{"formula": "PdCsH", "sg": "Cmcm", "xc": "r²SCAN+rVV10", "energy above hull [meV/atom]": 0.0, "cohesive energy [eV/atom]": 2.80, "density [g/cm³]": 5.22}
{"formula": "ScPdAgAu", "sg": "I-4m2", "xc": "r2SCAN meta-GGA", "colour CIELAB (L*)": 75, "colour CIELAB (a*)": 1, "colour CIELAB (b*)": -3, "colour CIELAB (C*)": 3}
{"formula": "PdCuAgO2", "sg": "P2", "xc": "r2SCAN meta-GGA", "largest atomic moment [μB]": 0.56, "magnetisation [T]": 0.00, "lead of parallel spins over the best other order [meV per magnetic atom]": -34}
{"formula": "Ga2Al2Sb3P", "sg": "Cmm2", "xc": "PET-OMat-S (machine-learned potential)", "formation energy [eV/atom]": -0.19}
{"formula": "RhCaB", "sg": "P4/nmm", "xc": "r²SCAN+rVV10", "electrons per atom (filled shells, Rh 4d)": 8.3, "band centre from the Fermi level (filled shells, Rh 4d) [eV]": -3.73, "electrons per atom (filled shells, B 2p)": 2.6, "band centre from the Fermi level (filled shells, B 2p) [eV]": -3.60}
{"formula": "Zn6TiSc5", "sg": "Cmmm", "xc": "r2SCAN meta-GGA", "elastic constant (C44) [GPa]": 78.4, "elastic constant (C55) [GPa]": 75.2, "elastic constant (C66) [GPa]": 21.5}
{"formula": "GeS", "sg": "P21/c", "xc": "r²SCAN+rVV10", "volume [Å³/atom]": 21.5, "observed": "GeS (Pnma): volume 20.48 Å³/atom (diffraction)"}
{"formula": "NbGaCa4O8", "sg": "P21/c", "case": "(001) slab, top layer O, then O and CaO", "xc": "r2SCAN meta-GGA", "surface energy [J/m2]": 1.00}
{"formula": "CuAgSe", "sg": "Cm", "xc": "r2SCAN meta-GGA", "hole mass (along b) [m_e]": 0.34, "hole mass (at 11° from [101]) [m_e]": 2.3, "hole mass (at 23° from [10−1]) [m_e]": 3.0}
{"formula": "RuFeSr4O8", "sg": "Cmmm", "xc": "r²SCAN+U", "net magnetic moment [μB/atom]": 0.00}
{"formula": "Cs2Hf3O8", "sg": "C2/m", "xc": "HSE06, of the electrons alone, at long wavelengths", "birefringence": 0.090, "refractive index": 1.745}
{"formula": "RbYS2", "sg": "R-3m", "case": "S vacancy, in the growth that favours it most", "xc": "r²SCAN+rVV10 with HSE06 band edges", "remark": "further charges may be stable", "formation energy with Fermi level at valence band top (charge +2) [eV]": -3.39, "formation energy with Fermi level at valence band top (charge +1) [eV]": -1.64, "formation energy with Fermi level at valence band top (charge 0) [eV]": 1.21}
{"formula": "AlGaO3", "sg": "R3c", "xc": "r2SCAN meta-GGA", "density [g/cm³]": 5.316, "mean distance to the nearest neighbour [Å]": 1.879, "lattice constant a [Å]": 4.873, "lattice constant c [Å]": 13.19, "mean distance from the Ga site to its 6 nearest neighbours [Å]": 1.996}
{"formula": "Al2LaBa2As4", "sg": "C2/m", "xc": "r²SCAN+rVV10", "states at the Fermi level [per eV per atom]": 0.42}
{"formula": "RuTa5", "sg": "C2/m", "xc": "r2SCAN meta-GGA", "elastic constant (C44) [GPa]": 91.6, "elastic constant (C55) [GPa]": 92.5, "elastic constant (C66) [GPa]": 86.6, "elastic constant (C15) [GPa]": 3.5, "elastic constant (C25) [GPa]": -3.0, "elastic constant (C35) [GPa]": 10.3}
{"formula": "Nb3SeICl6", "sg": "P3m1", "xc": "r²SCAN+rVV10 shifted to the HSE06 gap", "calculated onset above band gap [eV]": 0.00, "onset of direct absorption at 10 per μm [eV]": 1.83, "direct absorption at 589 nm [per μm]": 5.5, "efficiency of an ideal solar cell 0.5 μm thick by direct absorption [%]": 28.0}
{"formula": "AcGe2", "sg": "P6/mmm", "xc": "r²SCAN+rVV10", "formation energy [eV/atom]": -0.69}
{"formula": "RbK2PrV2O8", "sg": "P-3m1", "xc": "HSE06 hybrid DFT", "remark": "4f levels left out", "calculated least direct gap [eV]": 5.06}
{"formula": "VAlY3S7", "sg": "P63", "xc": "r2SCAN meta-GGA", "rms displacement at 298 K (Y, c) [Å]": 0.088, "rms displacement at 298 K (Y, perpendicular to c) [Å]": 0.090, "rms displacement at 298 K (Al, c) [Å]": 0.076, "rms displacement at 298 K (Al, perpendicular to c) [Å]": 0.091, "rms displacement at 298 K (V, c) [Å]": 0.078, "rms displacement at 298 K (V, perpendicular to c) [Å]": 0.079}
{"formula": "MnSmCsSe3", "sg": "Cmcm", "case": "at a temperature of 600 K", "xc": "r²SCAN+rVV10", "cubic forces at classical thermal displacements percent of harmonic": 30, "four phonon percent of heat carrying phonons scattering": 23, "tunnelling percent of conductivity": 14}
{"formula": "body-centered tetragonal indium (001)/hexagonal La10Si8O3 (10-10) stack", "xc": "r²SCAN+rVV10", "work of separation [J/m²]": 1.61, "shortest distance across [Å]": 2.71, "contact potential [eV]": 1.14}
{"formula": "TaW3S4Se4", "sg": "Cm", "case": "Sb substituting for Se (site 4 of 4), 1 in 8", "xc": "r²SCAN+D3(BJ)", "lattice constant a [Å]": 26.11, "lattice constant b [Å]": 3.232, "lattice constant c [Å]": 5.673, "mean distance from the doped site to its 3 nearest neighbours [Å]": 2.847, "change in volume per atom [%]": 1.728}
{"formula": "RuPbTeO6", "sg": "P312", "case": "-2% isotropic strain within the (0001) plane", "xc": "r2SCAN meta-GGA", "lowest optical phonon at the zone centre (negative if imaginary) [cm⁻¹]": 75.91}
{"formula": "ZnCd4Se5", "sg": "R3m", "xc": "r²SCAN + spin-orbit coupling", "remark": "The undoped crystal's own electrons and holes change the coefficient by 10 μV/K or more up to 10¹⁸ per cm³ at 900 K, and the second set's often at heavier doping and lower temperature too. Those values hang on the gap, and on giving electrons and holes the same relaxation time. r2SCAN usually makes a gap too narrow. HSE06 gives these bands a gap of 1.45 eV", "undoped conductivity over relaxation time (a, 600 K) [×10¹⁸ per Ω m s]": 0.00024, "undoped conductivity over relaxation time (a, 900 K) [×10¹⁸ per Ω m s]": 0.011, "undoped conductivity over relaxation time (c, 600 K) [×10¹⁸ per Ω m s]": 0.00021, "undoped conductivity over relaxation time (c, 900 K) [×10¹⁸ per Ω m s]": 0.0099}